DFT results

[r2SCAN+rVV10] In2GaAs3 (I-4m2): distance to the convex hull = 21 meV atom⁻¹, E_coh = 3.28 eV/atom, theoretical density = 5.54 g/cm³
[r2SCAN] B4Ca2Ir2Rh3 (Fmmm): average Ca Bader charge = 1.43 e, average Rh Bader charge = -0.50 e, average Ir Bader charge = -0.58 e, average B Bader charge = -0.05 e
[r2SCAN] Ca2LaSi4 (Immm): maximum ρλ over the transport axes = 34.8 ×10⁻¹⁶ Ω m²
[r2SCAN with HSE06 band edges] Ag2GaBO4 (I-4), Ag on Ga's site, in equilibrium with the phases into which the crystal would decompose: formation energy (charge -1, Fermi level at VBM) = 2.58 eV, formation energy (charge -2, Fermi level at VBM) = 4.83 eV
[r2SCAN] BiInO6Sr2 (P21/c): bulk modulus K = 134 GPa
[HSE06+D3] C5FeO5 (C2/c), pressure: 1 GPa: length of lattice vector a = 11.41 Å, b-axis length = 6.570 Å, lattice parameter c = 9.021 Å, theoretical density = 2.025 g/cm³, average nearest-neighbor distance = 1.202 Å, smallest first-neighbour distance of carbon = 1.141 Å; vs experimental value: C5FeO5 (C2/c): a = 11.71, b = 6.8, c = 9.28 Å (X-ray diffraction, on the paper's own axes)
[r2SCAN] Pd4Pt5Zn4 (I4/m): elastic stiffness C16 = 21.4 GPa
[r2SCAN] BaPtCuZn (R3m): electronic density of states N(E_F) with SO coupling = 0.44 per eV per atom